First-principles data

Task: estimate the SevenNet-l3i5+D3(BJ) (machine-learned potential) result for alpha-anhydrous magnesium chloride (strained +5.4% in shear between [11̄00] and [112̄0]).
Answer: strain energy 5.485 meV atom⁻¹ and τ 1.481 GPa

Experiment gives unstrained HfO2 (P21/c) a volume of 11.53 Å³/atom (diffraction).
Q: What does GGA-PBEsol give for cotunnite hafnium(IV) oxide ((001) biaxial strain, ε = +1.5%)?
A: The average volume per atom is 9.8 Å³/atom.

Q: What does r2SCAN with spin–orbit coupling give for RbAs4F13 in I-4?
A: The valence-band spin splitting is 0.00 meV and the conduction-band spin splitting Δc is 0.00 meV.

Task: estimate the r2SCAN+rVV10 result for monoclinic AcLa₂Te₆Tl₃ in C2/m, monoclinic.
Answer: electron effective mass m* 0.71 m0

Q: What does r²SCAN give for tetragonal Al₆WZr in P4/mmm, tetragonal?
A: The modulus of rigidity (G) is 99.5 GPa, the Young's modulus E is 239 GPa, the Poisson ratio (ν) is 0.20, the crystallographic density Dx is 5.67 g/cm^3, the B is 132 GPa and the AU is 0.61.

Q: What does r2SCAN+rVV10 give for stannite Ag₂CdGeSe₄?
A: The average volume per atom is 26.0 Å³/atom.

Task: estimate the r²SCAN result for a neutral Rh monovacancy (VRh) in CsCl-type rhodium aluminide (under rhodium-rich conditions).
Answer: ΔEf without atomic relaxation 2.40 eV and variation of the total magnetic moment 0.0 Bohr magnetons

Task: estimate the r²SCAN result for tetragonal Ba₃InSr₄ in P4/mmm, tetragonal.
Answer: formation energy -0.15 eV atom⁻¹

Task: estimate the r2SCAN+rVV10 result for RbSb2 in C2/m (remark: without LO-TO splitting).
Answer: ω_max(Γ) 185 1/cm

Task: estimate the r2SCAN+rVV10 result for amorphous Al53Y47 oxide (remark: a learned potential made the glass).
Answer: Cahill-Pohl minimum thermal conductivity at 300 K 1.1 W/m·K, high-temperature minimum thermal conductivity (Cahill model) 1.3 W/m·K, P-wave velocity VP 6.21 km/s and transverse acoustic velocity 3.42 km/s

Q: What does PBEsol+DMFT give for tetragonal CuNi₂Sn in P4/mmm, tetragonal?
A: The largest paramagnetic-state d-shell local moment at long times is 0.064 Bohr magnetons, the largest equal-time local magnetic moment of any d shell is 0.964 Bohr magnetons and the mass enhancement factor is 1.319.

Q: What does r2SCAN+rVV10 give for Gd2ICl5 in Pm?
A: The valence band edge splitting ΔEv between spin channels is 0.02 eV and the energy of the other spin channel's band edge above the conduction band minimum is 0.62 eV.

Q: What does r2SCAN with HSE06 band edges give for the CrTa/a-ZrO₂ interface (remark: a learned potential made the glass; doubtful)?
A: The barrier height ΦBp is 3.938 eV.

Task: estimate the r2SCAN+U result for monoclinic NiO₁₀P₂Ti₂ in P2₁/c, monoclinic.
Answer: Js 0.14 T

Q: What does r2SCAN+rVV10 give for monoclinic Bi₂K₃Te₆Ti in C2/m, monoclinic?
A: The energy above the convex hull is 15 meV atom⁻¹, the crystal binding energy relative to isolated atoms is 3.14 eV atom⁻¹ and the crystallographic density Dx is 5.43 g/cm^3.

Q: What does r2SCAN+rVV10 give for orthorhombic Cl₂I₂In₂Sn in Immm, orthorhombic?
A: The electron effective mass m* is 0.48 m0.